First-principles data

Al₂O₃, aluminum-vacancy-assisted migration of aluminum-site calcium, corundum, net charge -4 by DFT (r2SCAN) (remark: 2 of the search's elastic bands or relaxations gave no result, which could hide a lower path; The guest and the vacancy have formal charges of one sign, so they may repel, and be kept together only by the definition; this method missed its lab check) -> migration barrier (within the (0 0 1) plane) 2.55 eV
Mg₈RuSn₂ (Immm, no. 71) by DFT (r2SCAN) -> resistivity times mean free path along worst axis 28.1 ×10⁻¹⁶ Ω m²
In₃Ga₉Al₂ (Immm, no. 71) by DFT (r2SCAN) -> volume 19.7 Å³ per atom
BaAs₂O₆ (P3̄1m, no. 162), at 600 K by DFT (r2SCAN) -> cubic forces at classical thermal displacements percent of harmonic 16, four phonon percent of heat carrying phonons scattering 8, tunnelling percent of conductivity 7
LaCu0.625Ga0.375O3 (R-3c), random alloy by DFT (r2SCAN) -> volume 11.7 Å³ per atom
HfRh₄Zn₃ (P4/mmm, no. 123), (101) slab, terminated by half a plane of Rh over HfZn by DFT (r2SCAN) -> work function 4.17 eV
3C-SiC (F4̄3m, no. 216), carbon-site tungsten (W_C) by hybrid DFT (HSE06) -> zero phonon line (hole capture at charge +1) 1.36 eV, relaxation energy (hole capture at charge +1) 0.35 eV, mean phonon energy (hole capture at charge +1) 65 meV, classical barrier to nonradiative capture (hole capture at charge +1) 0.74 eV, emission peak if radiative (hole capture at charge +1) 1.01 eV, emission width at 300 K (hole capture at charge +1) 0.38 eV
SrRuPdSn₂ (P4/nmm, no. 129) by DFT (r2SCAN) -> states at the Fermi level per eV per atom of its element (Sr 4d) 0.34, states at the Fermi level per eV per atom of its element (Ru 4d) 0.89, states at the Fermi level per eV per atom of its element (Pd 4d) 0.26, states at the Fermi level per eV per atom of its element (Sn 5s) 0.059, states at the Fermi level per eV per atom of its element (Sn 5p) 0.45
Mn₆FeZnN₂ (P4/mmm, no. 123) by DFT (r2SCAN) -> mean Bader basin volume (Mn) 12.3 Å³, mean Bader basin volume (Fe) 12.2 Å³, mean Bader basin volume (Zn) 16.8 Å³, mean Bader basin volume (N) 9.4 Å³
BeCN₂ (Cm, no. 8) by r2SCAN+rVV10 -> bulk over shear modulus 1.55, longitudinal sound speed 9.86 km/s, transverse sound speed 5.81 km/s, mean sound speed 6.44 km/s, Debye temperature 926 K, minimum lattice thermal conductivity 2.8 W/(m K)
Fe2OF3 (Pmn21) by r2SCAN+U -> net moment 0.00 μB per atom
HfNb₂Fe (Cmcm, no. 63) by DFT (r2SCAN) -> field gradient Vzz (Hf) -7.12 ×10²¹ V/m², field gradient's asymmetry (Hf) 0.16, quadrupole coupling size (Hf) 581 MHz, highest NQR line (Hf) 124 MHz, field gradient Vzz (Nb) 2.79 ×10²¹ V/m², field gradient's asymmetry (Nb) 0.62
LaCu2Zn5 (Immm) by DFT (r2SCAN) -> field gradient Vzz (La) -10.3 ×10²¹ V/m², field gradient's asymmetry (La) 0.97, quadrupole coupling size (La) 51.4 MHz, highest NQR line (La) 9.91 MHz, field gradient Vzz (Cu) -0.85 ×10²¹ V/m², field gradient's asymmetry (Cu) 0.28
KIn₂Bi₃ (P4̄2₁m, no. 113), (100) slab by r2SCAN+rVV10 -> surface energy 0.42 J/m²
TiGeO₄ (Cmcm, no. 63) by DFT (r2SCAN) -> shear modulus 65 GPa, Young's modulus 162 GPa
chalcopyrite ZnGeAs₂ by r2SCAN+rVV10 -> bulk modulus 73 GPa
TaNiAs (Pnma, no. 62) by r2SCAN with spin–orbit coupling (remark: The undoped crystal's own electrons and holes change the coefficient by 10 μV/K or more up to 10²¹ per cm³ at 300 K, up to 10²¹ at 600 K and up to 10²¹ at 900 K, and the second set's often at heavier doping and lower temperature too. Those values hang on the overlap, and on giving electrons and holes the same relaxation time. r2SCAN can close a real gap. HSE06 gives these bands no gap) -> undoped Seebeck coefficient with scattering by density of states (300 K) -14 μV/K, undoped Seebeck coefficient with scattering by density of states (600 K) -10 μV/K, undoped Seebeck coefficient with scattering by density of states (900 K) -7 μV/K
Cr₂MnZnN (Amm2, no. 38) by DFT (r2SCAN) -> log moment slope with log volume 0.81, hydrostatic bulk modulus 125 GPa
TaTiC₂ (Pmmn, no. 59) by DFT (PBEsol) -> density of states within about 0.2 eV of the Fermi level 0.282 states/eV per atom
MgAu2SnSSe3 (Cm) by PET-OMat-S (machine-learned potential) -> lowest optical phonon at the zone centre (negative if imaginary) -28.70 cm⁻¹
low-temperature LaIr₂Si₂ by DFT (r2SCAN) -> volume 17.7 Å³ per atom [measured: volume = 17.18 Å³/atom (diffraction)]
BaNb₄O₁₁ (P6₃22, no. 182) by hybrid DFT (HSE06) -> electronic permittivity 5.18, refractive index 2.28, birefringence 0.084, reflectance below the gap 0.152, electronic polarisability 30.1 Å³ per formula unit
TaNi₄P₂ (P4₂/mnm, no. 136) by DFT (r2SCAN) -> plasma frequency 2.78 eV, rms Fermi velocity 2.25 ×10⁵ m/s, resistivity times mean free path 16.2 ×10⁻¹⁶ Ω m², lowest plasma frequency 2.68 eV, highest plasma frequency 2.97 eV, resistivity times mean free path along best axis 15.1 ×10⁻¹⁶ Ω m²
AgZrTeO6 (C2/c) by DFT (r2SCAN) -> electrons per atom (filled shells, Ag 4d) 9.4, band centre from the valence band top (filled shells, Ag 4d) -2.75 eV, electrons per atom (filled shells, Zr 4d) 1.7, band centre from the valence band top (filled shells, Zr 4d) -3.53 eV, electrons per atom (filled shells, Te 5s) 0.7, band centre from the valence band top (filled shells, Te 5s) -9.61 eV
Ti₃Ta₂NbC₆ (C2/m, no. 12) by DFT (r2SCAN) -> resistivity times mean free path along worst axis 11.6 ×10⁻¹⁶ Ω m²
Mg₂Au₂Ga (Immm, no. 71), +1% biaxial strain in the (010) plane by mBEEF -> computed band gap 0.00 eV
Ga₂Te₃ (I4₁md, no. 109) by DFT-LDA -> hole mass (harmonic mean over directions) 0.276 m_e [measured: Ga2Te3 (α, cubic, F-43m): hole mass = 0.23 m_e]
HoNiBi (F-43m), electrons by hybrid DFT (HSE06) -> highest power factor over relaxation time (300 K) 21 ×10¹⁰ W/(m K² s), highest power factor over relaxation time (600 K) 51 ×10¹⁰ W/(m K² s), highest power factor over relaxation time (900 K) 86 ×10¹⁰ W/(m K² s)
Ca₃MnO₄ (C2/m, no. 12) by r2SCAN+U -> volume 13.0 Å³ per atom
C22H16Cl4CuS18 (P-1) by r2SCAN+rVV10 -> other spins edge below the valence band top 0.01 eV, other spins edge above the conduction band bottom 0.01 eV
Zr₅Pt₃C (P6₃/mcm, no. 193), (101̄0) slab by DFT (r2SCAN) -> work function 4.25 eV
Zn₂WO₄ (C2/c, no. 15), oxygen-site nitrogen (N_O), site 8f at 0.15 0.29 0.68, in the growth that favours it most by r2SCAN with HSE06 band edges -> formation energy with Fermi level at valence band top (charge 0) 1.28 eV, formation energy with Fermi level at valence band top (charge -1) 1.30 eV